Simulation summary

AuCuGa$_{2}$O$_{4}$ [P$\bar{6}$m2], external pressure of 16 GPa; MACE-MPA-0 (machine-learned potential) (remark: without LO-TO splitting); highest phonon wavenumber at q = 0 (without LO–TO splitting): 726 cm⁻¹
BaPtZn2Si [I4mm]; PET-OMat-S (machine-learned potential) (remark: without LO-TO splitting); highest phonon wavenumber at q = 0 (without LO–TO splitting): 271 cm⁻¹
K$_{2}$(HF)$_{4}$(HF$_{2}$)F [P2$_{1}$/c]; DFT (r2SCAN) (remark: without LO-TO splitting); highest phonon wavenumber at q = 0 (without LO–TO splitting): 3188 cm⁻¹
zinc-blende ZnO; DFT (LDA) (remark: without LO-TO splitting); highest phonon wavenumber at q = 0 (without LO–TO splitting): 403 cm⁻¹ [expt.: ZnO (P63mc): highest zone-centre phonon = 551.7 cm⁻¹ (single crystal, 10 K, inelastic neutron scattering)]
Sr$_{2}$HgO$_{2}$Cl$_{2}$ [C2/m], (001) biaxial strain, ε = -1%; DFT-PBEsol (remark: without LO-TO splitting); highest phonon wavenumber at q = 0 (without LO–TO splitting): 610 cm⁻¹
In$_{2}$MnMgF$_{6}$ [Fm$\bar{3}$m]; MACE-MPA-0 (machine-learned potential) (remark: without LO-TO splitting); highest phonon wavenumber at q = 0 (without LO–TO splitting): 408 cm⁻¹
MgGaSb [Pnma]; DFT (r2SCAN) (remark: without LO-TO splitting); highest phonon wavenumber at q = 0 (without LO–TO splitting): 216 cm⁻¹
rhombohedral BiAlO3 [R3c], +2.4% biaxial strain in the (11-20) plane, other dimensions held; DFT-PBEsol (remark: without LO-TO splitting); highest phonon wavenumber at q = 0 (without LO–TO splitting): 685 cm⁻¹
Zr$_{2}$CuZn [P4/mmm]; SevenNet-0 (machine-learned potential) (remark: doubtful: it relaxed to a cell whose proportions differ from the given one's by over 8%; without LO-TO splitting); highest phonon wavenumber at q = 0 (without LO–TO splitting): 161 cm⁻¹
KHCl$_{2}$ [I4/mcm]; DFT (r2SCAN) (remark: without LO-TO splitting); highest phonon wavenumber at q = 0 (without LO–TO splitting): 882 cm⁻¹
TaRu3Ge2 [P4/mmm]; DFT (r2SCAN) (remark: without LO-TO splitting); highest phonon wavenumber at q = 0 (without LO–TO splitting): 255 cm⁻¹
ordered Zr$_{2}$Ge$_{0.5}$Si$_{0.5}$ [I422], (100) biaxial strain, ε = -1.5%; HISS (remark: without LO-TO splitting); highest phonon wavenumber at q = 0 (without LO–TO splitting): 342 cm⁻¹
NaLi$_{2}$AgI$_{4}$ [I$\bar{4}$2m], -4.5% [110] uniaxial strain, lateral dimensions fixed; DFT-PBEsol (remark: without LO-TO splitting); highest phonon wavenumber at q = 0 (without LO–TO splitting): 312 cm⁻¹
Ag2BeS4Ti [I-42m, tetragonal]; hybrid DFT (HSE06) (remark: without LO-TO splitting); highest phonon wavenumber at q = 0 (without LO–TO splitting): 486 cm⁻¹
famatinite-type In$_{0.75}$Ga$_{0.25}$As; DFT (r2SCAN) (remark: without LO-TO splitting); highest phonon wavenumber at q = 0 (without LO–TO splitting): 243 cm⁻¹
RuPdGe$_{2}$Si$_{2}$ [R$\bar{3}$m]; SevenNet-l3i5 (machine-learned potential) (remark: without LO-TO splitting); highest phonon wavenumber at q = 0 (without LO–TO splitting): 243 cm⁻¹